Computed values

Q: What does DFT (PBEsol) give for Sr2Al3Ge (space group Pmm2, no. 25)?
A: The longitudinal speed of sound in a polycrystal is 5.202 km/s, the transverse speed of sound in a polycrystal is 3.210 km/s and the elastic Debye temperature is 355.6 K.

Q: What does DFT (PBEsol) give for PdNi2Al (space group P4/mmm, no. 123)?
A: The longitudinal speed of sound in a polycrystal is 5.975 km/s, the transverse speed of sound in a polycrystal is 3.119 km/s and the elastic Debye temperature is 452.8 K.

Q: What does DFT (PBEsol) give for BaCa3Pd (space group Pm-3m)?
A: The longitudinal speed of sound in a polycrystal is 3.535 km/s, the transverse speed of sound in a polycrystal is 1.901 km/s and the elastic Debye temperature is 189.3 K.

Task: estimate the HSE06 hybrid DFT result for Sr4PoS3 (space group Pm-3m).
Answer: longitudinal speed of sound in a polycrystal 4.304 km/s, transverse speed of sound in a polycrystal 2.552 km/s and elastic Debye temperature 268.1 K

Q: What does DFT (PBEsol) give for Al3As2Sb (space group Cmc21)?
A: The longitudinal speed of sound in a polycrystal is 5.288 km/s, the transverse speed of sound in a polycrystal is 2.934 km/s and the elastic Debye temperature is 333.6 K.

Q: What does PBEsol+D3(BJ)-ATM give for GaAlBAs3 (space group Imm2, no. 44)?
A: The longitudinal speed of sound in a polycrystal is 5.752 km/s, the transverse speed of sound in a polycrystal is 3.304 km/s and the elastic Debye temperature is 409.4 K.

Q: What does MACE-MPA-0 (machine-learned potential) give for TaNiCo4 (space group F-43m, no. 216)?
A: The longitudinal speed of sound in a polycrystal is 5.889 km/s, the transverse speed of sound in a polycrystal is 2.932 km/s and the elastic Debye temperature is 427.0 K.

Q: What does DFT (PBEsol) give for Na2InSbI3Br3 (space group P1, no. 1)?
A: The longitudinal speed of sound in a polycrystal is 2.205 km/s, the transverse speed of sound in a polycrystal is 1.037 km/s and the elastic Debye temperature is 105.0 K.

Task: estimate the DFT (PBEsol) result for LaGa3O6 (space group Pc).
Answer: longitudinal speed of sound in a polycrystal 6.073 km/s, transverse speed of sound in a polycrystal 3.021 km/s and elastic Debye temperature 455.7 K

Task: estimate the MACE-MPA-0 (machine-learned potential) result for CrSn4 (space group Im-3m).
Answer: longitudinal speed of sound in a polycrystal 3.551 km/s, transverse speed of sound in a polycrystal 2.066 km/s and elastic Debye temperature 233.1 K

Task: estimate the SevenNet-l3i5 (machine-learned potential) result for LiHfPdIn (space group F-43m, no. 216).
Answer: longitudinal speed of sound in a polycrystal 3.769 km/s, transverse speed of sound in a polycrystal 1.704 km/s and elastic Debye temperature 221.1 K

Task: estimate the SevenNet-l3i5 (machine-learned potential) result for Mn3Pt (space group Pm-3n, no. 223).
Answer: longitudinal speed of sound in a polycrystal 3.820 km/s, transverse speed of sound in a polycrystal 1.581 km/s and elastic Debye temperature 221.6 K

Task: estimate the PET-OMAD-S (machine-learned potential) result for rock-salt zinc(II) oxide (space group Fm-3m, no. 225).
Answer: longitudinal speed of sound in a polycrystal 6.195 km/s, transverse speed of sound in a polycrystal 3.202 km/s and elastic Debye temperature 500.2 K
In the lab, ZnO (P63mc) shows a longitudinal speed of sound of 6.33 km/s, a transverse speed of sound of 2.945 km/s (300 K) and a Debye temperature of 440 K (calorimetric, adiabatic calorimetry below 20 K).

Q: What does DFT (PBEsol) give for Cs2Ag2HfSe2S2 (space group C2, no. 5)?
A: The longitudinal speed of sound in a polycrystal is 2.796 km/s, the transverse speed of sound in a polycrystal is 1.573 km/s and the elastic Debye temperature is 169.3 K.

Q: What does PET-OMAD-S (machine-learned potential) give for NbMo (space group Pm-3m)?
A: The longitudinal speed of sound in a polycrystal is 5.365 km/s, the transverse speed of sound in a polycrystal is 2.429 km/s and the elastic Debye temperature is 321.6 K.
Measurements on Nb0.5Mo0.5 (alloy, bcc, Im-3m) find a Debye temperature of 380 K (calorimetric).

Task: estimate the HSE06 hybrid DFT result for La3ScS4 (space group Pm-3m, no. 221).
Answer: longitudinal speed of sound in a polycrystal 5.291 km/s, transverse speed of sound in a polycrystal 2.852 km/s and elastic Debye temperature 330.2 K